Computed values

formula & space group & case & expt. & theory & remark & result \\
\hline
Co$_3$PtAl$_4$ & P4/mmm & - & - & r2SCAN meta-GGA & - & real dielectric function ε$_1$(633 nm) 1.4; optical dielectric constant (imaginary part, 633 nm) 13 \\
Ca$_2$ScPt$_3$Si$_4$ & P-4m2 & - & - & r2SCAN meta-GGA & - & absorptive part of the interband relative permittivity at 3 eV 8.4; absorptive part of the interband relative permittivity at 5 eV 7.2 \\
Ag$_3$SiP$_7$ & P2$_1$/m & - & - & r²SCAN+SOC & - & spin splitting ΔE$_{VB}$ 0.00 meV; spin-splitting coefficient α$_{VB}$ 0.00 eV Å; conduction-band spin splitting 0.00 meV; conduction-band spin-splitting coefficient α 0.00 eV Å \\
ZrTaNbMoS8 & Cm & - & - & MS0 & doubtful: it includes the strain energy of another functional's geometry & heat of formation -1.04 eV/atom \\
Ga$_5$As$_3$S$_3$ & Pmm2 & $\mathrm{F_{S}}$, crystallographic site 1b, atomic coordinates (0, 0.5, 0.8) & - & HSE06 hybrid DFT & - & (+1/-1) defect level above the top of the valence band 1.49 eV; (+1/-1) defect level below the bottom of the conduction band 0.22 eV \\
Al$_4$AsS$_3$ & I4/mmm & +3.6% [001] uniaxial strain & - & r2SCAN meta-GGA & - & lowest ω$_{opt}$(Γ) (< 0 if imaginary) -132.3 cm^-1 \\
Cr$_4$ZnGeN$_2$ & P-6m2 & - & - & r2SCAN meta-GGA & - & mean atoms-in-molecules (AIM) charge on Cr 1.07 e; mean atoms-in-molecules (AIM) charge on Zn -0.40 e; mean atoms-in-molecules (AIM) charge on Ge -0.68 e; mean atoms-in-molecules (AIM) charge on N -1.59 e \\
La$_2$RhGa$_2$ & C2/m & - & - & r2SCAN meta-GGA & - & heat of formation -0.76 eV/atom \\
HgGa2Br6 & C2/c & - & - & r²SCAN+rVV10 & - & mean Bader basin volume V$_{Bader}$ of Hg 35.4 Å3; mean Bader basin volume V$_{Bader}$ of Ga 13.1 Å3; mean Bader basin volume V$_{Bader}$ of Br 38.3 Å3 \\
GdMnCo$_4$ & F-43m & - & - & GGA-PBEsol & not the ground state & electronic density of states near the Fermi level (within about 0.2 eV) 1.226 states/eV per atom; spin polarisation near the Fermi level -72.16 %; maximum site-projected spin moment 6.816 μ_B \\
Sr2PtAu3In4 & P-4m2 & - & - & r2SCAN meta-GGA & - & cell volume per atom 24.7 Å^3/atom \\
V$_2$PdAgS$_4$ & P-3m1 & - & - & DFT-LDA & doubtful: it includes the strain energy of another functional's geometry & heat of formation -0.86 eV/atom \\
K2MnSnF6 & R-3 & - & - & HSE06 hybrid DFT & - & calculated band gap 4.10 eV \\
TiFe$_4$Au & F-43m & - & - & r2SCAN meta-GGA & - & free-carrier plasma energy without interband screening 3.42 eV; lowest bulk plasmon energy 11.74 eV; plasmonic figure of merit −ε′/ε″ at 633 nm 0.22; opaque-surface solar absorptance α$_{sol}$ 37 %; light transmittance τ$_v$ of a 10 nm layer 20 %; interband ε$_2$ averaged over 800–2500 nm 58 \\
V$_2$MoO$_8$ & Cmm2 & - & - & GW (G0W0 from HSE06) & - & calculated band gap 2.64 eV \\
CaGa2SnO6 & R-3 & - & - & r²SCAN shifted to the HSE06 gap & - & ordinary refractive index at 589 nm 1.84; c-axis refractive index at 589 nm 1.78 \\
copper silver selenide (AgCuSe) & P6$_3$/mmc & - & AgCuSe (Pmmn): volume 17.57 Å³/atom (diffraction) & SevenNet-l3i5 (machine-learned potential) & - & cell volume per atom 18.4 Å^3/atom \\
tetragonal Ga$_2$AsP(100) [zincblende (110)] on phase III KNO$_3$(11-20) & - & - & - & r²SCAN+rVV10 with HSE06 band edges & - & valence band discontinuity ΔE$_v$ (positive if higher in the film) 3.77 eV; conduction band discontinuity ΔE$_c$ (positive if higher in the film) 0.47 eV \\
rhombohedral CdCl$_2$(0001) grown on rhombohedral NaInS$_2$(10-11) & - & - & - & r²SCAN+rVV10 & - & work per unit area to separate the interface into two free surfaces 0.190 J/m²; minimum distance across the interface d$_{min}$ 2.78 Å; interface dipole -0.0425 eV \\
MnC4N4H20Te2 & C2/c & - & - & r²SCAN+rVV10 & - & shear modulus 5 GPa; Young's modulus (Y) 14 GPa \\
K$_4$AmF$_{10}$ & C2/m & - & - & r2SCAN meta-GGA & - & energy above the ground-state hull 18 meV per atom; atomization energy per atom 3.87 eV/atom; theoretical density 3.76 g/cc; heat of formation with spin-orbit effects included -2.945 eV/atom \\
amorphous SbTeSe (atomic ratio Sb:Te:Se = 23:38:39) & - & - & - & r²SCAN+rVV10 & a learned potential made the glass; its conductivities tend to be high & amorphous limit of thermal conductivity (Cahill–Pohl) at room temperature 0.24 W/m·K; high-temperature limit of the Cahill-Pohl minimum thermal conductivity 0.24 W/m·K; longitudinal speed of sound 2.16 km/s; transverse elastic wave velocity 1.14 km/s \\
Pt$_3$Au$_7$ & C2/m & - & - & r2SCAN meta-GGA & - & mean Bader basin volume V$_{Bader}$ of Pt 17.1 Å3; mean Bader basin volume V$_{Bader}$ of Au 16.7 Å3 \\
Bi$_{14}$CrO$_{24}$ & P1 & - & - & r2SCAN meta-GGA & - & mean Bader basin volume V$_{Bader}$ of Bi 20.4 Å3; mean Bader basin volume V$_{Bader}$ of Cr 7.3 Å3; mean Bader basin volume V$_{Bader}$ of O 15.1 Å3 \\